Q: What does r2SCAN+rVV10 give for NiN4H6O4 in C2/m?
A: The average volume per atom is 8.9 Å³/atom.

Q: What does DFT (PBEsol) give for MnFe2Si in Fm-3m (-1% biaxial strain in the (001) plane)?
A: The average volume per atom is 10.5 Å³/atom.
Experiment gives unstrained MnFe2Si (Fm-3m) a volume of 10.92 Å³/atom (diffraction).